Calculated properties

[r²SCAN] Sr2Ag7Al3 (P2/m): energy above the convex hull = 13 meV atom⁻¹, cohesion energy = 3.12 eV per atom, N(E_F) = 0.42 per eV per atom, bare Sommerfeld coefficient = 11.8 mJ/(mol K²), D_calc = 6.71 g/cc
[r²SCAN] Ti5AuGa4 (P4/mmm): energy above the convex hull = 12 meV atom⁻¹, cohesion energy = 4.33 eV per atom, N(E_F) = 0.61 per eV per atom, bare Sommerfeld coefficient = 14.3 mJ/(mol K²), D_calc = 7.56 g/cc, ΔH_f (incl. SOC) = -0.516 eV per atom
[r²SCAN] Mg3Ge2 (P4_32_12, tetragonal): energy above the convex hull = 184 meV atom⁻¹, cohesion energy = 2.71 eV per atom, N(E_F) = 0.25 per eV per atom, bare Sommerfeld coefficient = 3.00 mJ/(mol K²), D_calc = 3.69 g/cc
[r²SCAN+rVV10] TcCl4F (P-1, triclinic): energy above the convex hull = 10 meV atom⁻¹, cohesion energy = 3.30 eV per atom, N(E_F) = 0.33 per eV per atom, bare Sommerfeld coefficient = 4.74 mJ/(mol K²), D_calc = 3.05 g/cc
[r²SCAN] AuNiF (Pmn2_1, orthorhombic): energy above the convex hull = 266 meV atom⁻¹, cohesion energy = 3.85 eV per atom, N(E_F) = 0.27 per eV per atom, bare Sommerfeld coefficient = 1.89 mJ/(mol K²), D_calc = 10.53 g/cc, ΔH_f (incl. SOC) = -0.863 eV per atom
[r²SCAN] LuCoGa5 (P4/mmm): energy above the convex hull = 0.0 meV atom⁻¹, cohesion energy = 3.75 eV per atom, N(E_F) = 0.25 per eV per atom, bare Sommerfeld coefficient = 4.20 mJ/(mol K²), D_calc = 8.45 g/cc [lab value: Sommerfeld coefficient 5.999 mJ/(mol K²) (roughly, on a single crystal)]
[r²SCAN] SnGaRu2 (P4/mmm, tetragonal): energy above the convex hull = 39 meV atom⁻¹, cohesion energy = 4.86 eV per atom, N(E_F) = 0.35 per eV per atom, bare Sommerfeld coefficient = 3.28 mJ/(mol K²), D_calc = 10.82 g/cc, ΔH_f (incl. SOC) = -0.185 eV per atom
[r²SCAN] Zn8AgY3 (R3m, rhombohedral): energy above the convex hull = 74 meV atom⁻¹, cohesion energy = 2.57 eV per atom, N(E_F) = 0.44 per eV per atom, bare Sommerfeld coefficient = 12.4 mJ/(mol K²), D_calc = 6.91 g/cc